Calculations on zinc-blende lithium iodide (LiI) with PBEsol yield a relative permittivity εr (electronic contribution, averaged over directions) of 3.290, a directionally averaged linear coefficient of thermal expansion (CTE) at 300 K of 19.57 10⁻⁶/K, an average Grüneisen parameter at 300 K of 0.789, a constant-pressure heat capacity at 300 K of 46.82 J/(mol K), an entropy at 298.15 K of 82.20 J/(mol K) and a long-wavelength refractive index n∞ averaged over polarisation directions of 1.814. As measured, LiI (Fm-3m) has an electronic permittivity of 3.8 (tabulated) and a heat capacity of 11.97 cal/(mol K) (298 K). As measured, LiI (NaCl structure, Fm-3m) has a linear thermal expansion coefficient of 59 10⁻⁶/K (298 K, dilatometer). As measured, LiI (NaCl type, Fm-3m) has a refractive index of 1.955 (at 589 nm, 291 K). As measured, LiI (cubic, Fm-3m) has a standard entropy of 86.7 J/(mol K) (298 K). As measured, LiI (rock salt, Fm-3m) has a Grüneisen parameter of 2.26 (single crystal, 295 K, thermodynamic).
Calculations on rock-salt barium sulfide (BaS) with LDA yield a relative permittivity εr (electronic contribution, averaged over directions) of 5.152, a directionally averaged linear coefficient of thermal expansion (CTE) at 300 K of 11.65 10⁻⁶/K, an average Grüneisen parameter at 300 K of 1.392, a constant-pressure heat capacity at 300 K of 48.64 J/(mol K), an entropy at 298.15 K of 77.24 J/(mol K) and a long-wavelength refractive index n∞ averaged over polarisation directions of 2.270. Measurements on it find an electronic permittivity of 4.5 (rock-salt), a linear thermal expansion coefficient of 12 10⁻⁶/K (cubic, 298 to 1273 K), a heat capacity of 49.37 J/(mol K) (298 K), a standard entropy of 18.7 cal/(mol K) (298.15 K, low-temperature calorimetry) and a refractive index of 2.155 (at 589 nm, 298 K).
With PBEsol, we obtain for ordered Na0.5Li2.5Sb (P3m1, no. 156) a relative permittivity εr (electronic contribution, averaged over directions) of 8.331, a directionally averaged linear coefficient of thermal expansion (CTE) at 300 K of 24.26 10⁻⁶/K, a CTE perpendicular to c at 300 K of 24.82 10⁻⁶/K, a linear expansion coefficient α∥c at 300 K of 23.13 10⁻⁶/K, an average Grüneisen parameter at 300 K of 1.110 and a constant-pressure heat capacity at 300 K of 92.04 J/(mol K).